Formula & Symmetry & Method & Average volume per atom [A^3/atom] & experimental value \\
\hline
K2Ce(PO4)2 & No. 141 & r2SCANh & 15.9 & volume = 15.86 Å³/atom (diffraction) \\
Ca2MoCuN2 & No. 47 & r2SCAN & 16.5 & - \\
SrPd4Al8 & I4/mmm & revTPSS & 16.4 & - \\
Be2ZnCdSe4 & No. 82 & r2SCAN+rVV10+SOC & 20.7 & - \\